Q: What does r²SCAN+rVV10 give for barium manganese arsenide (BaMn2As2) [I4/mmm, tetragonal]?
A: The volume per atom is 22.9 Å³ per atom.

As measured, unstrained Mg3Sb2 (P-3m1) has a volume of 26.18 Å³/atom (diffraction).
Q: What does SevenNet-l3i5+D3(BJ) (machine-learned potential) give for Mg3Sb2 [P-3m1] (+3% biaxial strain in the (0001) plane)?
A: The volume per atom is 26.4 Å³ per atom.

Q: What does DFT (r2SCAN) give for Lu3Ge2F17 [P-1]?
A: The volume per atom is 13.7 Å³ per atom.

Task: estimate the DFT (r2SCAN) result for LuPt2Cd [Fm-3m, cubic].
Answer: volume per atom 18.4 Å³ per atom

Task: estimate the DFT (PBE) result for SrAgGe [Pnma, orthorhombic].
Answer: volume per atom 24.6 Å³ per atom

Task: estimate the DFT (r2SCAN) result for Sc4(SO3)(SO4)5 [P1, triclinic].
Answer: volume per atom 14.4 Å³ per atom

Task: estimate the rev-vdW-DF2 result for SnGeTe2 [Pmn2_1, orthorhombic].
Answer: volume per atom 30.1 Å³ per atom

Experiment gives Zr (Im-3m) a volume of 23.72 Å³/atom (diffraction).
Task: estimate the PET-OMAD-S (machine-learned potential) result for beta-Zr [Im-3m].
Answer: volume per atom 21.8 Å³ per atom